Simulation summary

L1₁-ordered PtCu, under 1.5 GPa | MEAM (force field) | cell volume per atom: 13.7 A^3/atom
ordered SrZr0.5Ti0.5O3 (P4mm) | DFT-PBEsol | cell volume per atom: 13.0 A^3/atom
BaPdO2 (P4/mmm) | DFT-r2SCAN | cell volume per atom: 15.9 A^3/atom
hexagonal MoP, +0.8% [0001] uniaxial strain | AM05 | cell volume per atom: 14.1 A^3/atom; vs observed: unstrained MoP (P-6m2): volume 14.35 Å³/atom (diffraction)
RbMoOCl5 (Imm2) | r2SCAN+rVV10 | cell volume per atom: 28.6 A^3/atom
akimotoite (MgSiO3) (R-3) | PET-OMAD-S (machine-learned potential) | cell volume per atom: 8.8 A^3/atom; vs observed: volume 8.75 Å³/atom (diffraction)
NbReSi4 (P4/mmm) | DFT-r2SCAN | cell volume per atom: 13.7 A^3/atom
Ag6V2O7 (R-3) | r2SCAN+rVV10 | cell volume per atom: 14.9 A^3/atom
AgCd (P31m) | DFT-r2SCAN | cell volume per atom: 18.7 A^3/atom; vs observed: AgCd (Pm-3m): volume 18.46 Å³/atom (diffraction)
ErTmPdPt (F-43m) | DFT-PBE | cell volume per atom: 20.7 A^3/atom
hcp Mg (P63/mmc) | vdW-DF-C09 | cell volume per atom: 22.5 A^3/atom; vs observed: volume 23.79 Å³/atom (diffraction)
chalcopyrite NaPN2 (I-42d) | DFT-r2SCAN | cell volume per atom: 10.7 A^3/atom; vs observed: volume 10.78 Å³/atom (diffraction)
SrZn3Te4 (I-42m) | DFT-HSE06 | cell volume per atom: 33.9 A^3/atom
ordered Hf0.5Ti0.5SeS2 (Pm) | r2SCAN+D4 | cell volume per atom: 20.7 A^3/atom
VMo3Ni2B4 (Pmm2) | DFT-r2SCAN | cell volume per atom: 10.0 A^3/atom
ordered In0.6Ga0.4Sb0.6As0.4 (Imm2) | PET-OMat-S (machine-learned potential) | cell volume per atom: 31.1 A^3/atom
Li3Ni4SbO8 (C2/m) | r2SCAN+U | cell volume per atom: 9.4 A^3/atom
Ga2S3 (C2/m) | DFT-r2SCAN | cell volume per atom: 19.5 A^3/atom; vs observed: Ga2S3 (Cc): volume 21.34 Å³/atom (294 K, diffraction)
As8O11 (P-1) | DFT-r2SCAN | cell volume per atom: 17.0 A^3/atom
IrF3 (R-3c) | DFT-PBE | cell volume per atom: 12.8 A^3/atom; vs observed: volume 12.13 Å³/atom (diffraction)
Ca2N (P63/mmc) | r2SCAN+rVV10 | cell volume per atom: 24.0 A^3/atom; vs observed: Ca2N (R-3m): volume 24.02 Å³/atom (298 K, diffraction)
Na-ordered P2-NaCo2O4 (Pmmn) | r2SCAN+U | cell volume per atom: 10.8 A^3/atom
AgAu3 (P-3m1) | SevenNet-0 (machine-learned potential) | cell volume per atom: 18.1 A^3/atom
ThAuSi (P-6m2) | DFT-r2SCAN | cell volume per atom: 22.3 A^3/atom; vs observed: volume 21.81 Å³/atom (diffraction)